Simulation summary

hybrid DFT (HSE06) predicts that tetragonal Ca6Cd3GaInMg in I4mm, tetragonal has an electronic DOS in a window of about ±0.4 eV centered on the Fermi energy of 0.508 states/eV per atom and a mixing energy relative to Ca6MgCd3Ga2 and Ca6MgCd3In2 in the I4mm structure of 4.582 meV/atom.
PBE+D3 gives Li3BO3 in P21/c a cell volume per atom of 8 Å^3/atom. Experimentally, it has a volume of 8.74 Å³/atom (diffraction).
DFT (r2SCAN) predicts that K2Be(C2O4)2 in Pnma has a u_rms(K) along a at 298 K of 0.139 angstrom, a root-mean-square displacement of potassium atoms along b at 298 K of 0.141 angstrom, an rms displacement of K along c at 298 K of 0.140 angstrom, a u_rms(Be) along a at 298 K of 0.128 angstrom, a root-mean-square displacement of beryllium atoms along b at 298 K of 0.126 angstrom and an rms displacement of Be along c at 298 K of 0.117 angstrom.
DFT (r2SCAN) predicts that cubic FeRhRuSn in F-43m, cubic has a crystallographic density D_x of 10.54 g cm⁻³, a decomposition energy (negative if stable) of -1 meV/atom, a cohesive energy of 5.17 eV atom⁻¹ and a density of states at the Fermi level of 0.52 per eV per atom.
r2SCAN+rVV10 gives Tl2GeTeO6 in R3 an oxygen 2p occupation number per atom of 5.0 and an occupied O 2p band centre relative to the VBM of -3.69 eV.
DFT (r2SCAN) gives 3C-SiC(110) contacted by Ta2Se an interfacial energy of 1.65 J/m².
DFT (r2SCAN) gives tetragonal NiRu2Si in P4/mmm, tetragonal a real relative permittivity (n² − k²) at 633 nm of -2.8 and an imaginary relative permittivity (2nk) at 633 nm of 25.
r2SCAN+rVV10 shifted to the HSE06 gap predicts that (CH3NH3)2NaRuBr6 in C2/m has a calculated optical absorption onset relative to E_g of 0.16 eV, a threshold energy for direct absorption of 10 per micrometer of 4.31 eV, a coefficient of direct absorption for 589 nm light of 1.3 per μm and a limiting efficiency of a 0.5-micrometre-thick solar cell based on the direct absorption spectrum of 9.5 %.
LDA (VWN) gives rhombohedral Al2In3P5 in R3m, rhombohedral a calculated bandgap of 1.1 eV. In the lab, Al2In3P5 (alloy, P63mc) shows a band gap of 2.23 eV (nanostructure, 300 K, photoluminescence).
r2SCAN+U gives CuNiFe4O8 in C2/m a Cu RMS displacement per axis at 0 K of 0.039 angstrom, a Ni RMS displacement per axis at 0 K of 0.038 angstrom, a Fe RMS displacement per axis at 0 K of 0.039 angstrom and an O RMS displacement per axis at 0 K of 0.053 angstrom.
MN12-SX predicts that NaYSeTe in I212121 has a calculated bandgap of 2.9 eV.
DFT (r2SCAN) predicts that MnZn13 in C2/m has a maximum ρλ over the transport axes of 22.0 ×10⁻¹⁶ Ω m².